With a Pourbaix diagram (r2SCAN, with tabulated energies of ions and oxides), we obtain for Al2O3 [Cm] (pH: 7) a ΔG_pbx (pH 7, 1.23 V) of 0.06 eV/atom and a fraction of non-O, non-H atoms dissolved or released as gas at pH 7 and 1.23 V of 0.00 %.